Calculated properties

formula & symmetry & method & incompressibility [GPa] & experimental value \\
\hline
Al2CaSc & P4/mmm & DFT (r2SCAN) & 55 & - \\
Ag2CuPd6V3 & Cmmm & PET-MAD-S 1.6 (machine-learned potential) & 148 & - \\
B4TiY & P6/mmm & DFT (r2SCAN) & 206 & - \\
tricalcium phosphate & R-3m & DFT (r2SCAN) & 113 & bulk modulus 100.2 GPa (powder, 300 K, synchrotron XRD in diamond-anvil cell to 40 GPa) \\
InNi8Sc3 & R3m & DFT (r2SCAN) & 159 & - \\
AlH3Rb3Sb3Sc2 & R3 & PET-OMat-S (machine-learned potential) & 21 & - \\
InPd3Sc2 & P-3m1 & DFT (r2SCAN) & 127 & - \\
Mg3(BO3)(OH)2F & P21/m & r2SCAN+rVV10 & 119 & - \\
Au2NiSr8 & C2/m & DFT (r2SCAN) & 21 & - \\
Li2N5Ta3 & C2/m & DFT (r2SCAN) & 250 & - \\
PbSiTe2 & Pm & r2SCAN+rVV10 & 35 & - \\
MnCo2Mg3 & P4/mmm & DFT (PBEsol) & 85 & - \\
alpha-triphosphorus pentanitride & C2/c & DFT (r2SCAN) & 153 & P3N5 (Imm2): bulk modulus 130.3 GPa (powder, high-pressure XRD) \\
CrPd5PtTe2 & I4mm & DFT (r2SCAN) & 123 & - \\
As2NiSc2 & P6_3mc & DFT (r2SCAN) & 111 & - \\
CuNi3Si6 & R-3m & DFT (r2SCAN) & 158 & - \\